Hf2TiSnB4 in P-6m2 / phonons alone in r²SCAN, at 300 K / r2SCAN electron mean free path at 300 K: 24.9 nm
sodium palladium arsenide (NaPd4As3) in Imm2, no. 44 / r2SCAN meta-GGA / unscreened Drude plasma frequency ħω_p: 3.99 eV / minimum unscreened ħω_p over polarizations: 3.37 eV / energy of the lowest plasmon mode: 15.98 eV / localised surface plasmon Q factor (−ε_1/ε_2) for 633 nm light: 0.11 / solar energy absorption of an opaque layer: 41 % / visible light transmission (VLT) through a 10 nm film: 28 %
BaZrxTi1−xO3 (x = 0.5)–LaScxLu1−xO3 (x = 0.75) heterointerface (substrate: BaSnO3(001)) / a dielectric-dependent hybrid+SOC / calculated band gap of BaZr0.5Ti0.5O3: 4.028 eV / calculated band gap of LaSc0.75Lu0.25O3: 5.999 eV
Sc3CuSiS7 in P63, no. 173, +2.25% shear strain between [1-100] and [11-20] / r2SCAN meta-GGA / average nearest-neighbor distance ⟨d_NN⟩: 2.249 Å / minimum distance from Cu to its nearest neighbors: 2.174 Å / longest Cu bond length in the first coordination shell: 2.181 Å
SiSSe in C2/m, no. 12, -1.5% biaxial strain in the (001) plane / r²SCAN+D3(BJ) / cell volume per atom: 26 Å^3/atom
LiSb3O4I2 in Amm2 / r2SCAN meta-GGA / average Bader volume per Li atom: 4.0 Å3 / average Bader volume per Sb atom: 18.1 Å3 / average Bader volume per O atom: 14.0 Å3 / average Bader volume per I atom: 40.3 Å3
cesium sulphate in Pnma, no. 62 / HSEsol / cell volume per atom: 20 Å^3/atom [measured: volume 20.13 Å³/atom (diffraction)]
TlPrP2Se6 in P21/c / r²SCAN+rVV10 / per-atom electron population of the occupied Tl(6s) states: 2.0 / mean energy of the filled thallium 6s states measured from the valence band edge: -3.94 eV / per-atom electron population of the occupied Tl(6p) states: 0.9 / per-atom electron population of the occupied Pr(5d) states: 1.8 / per-atom electron population of the occupied P(3p) states: 3.0 / per-atom electron population of the occupied Se(4p) states: 4.4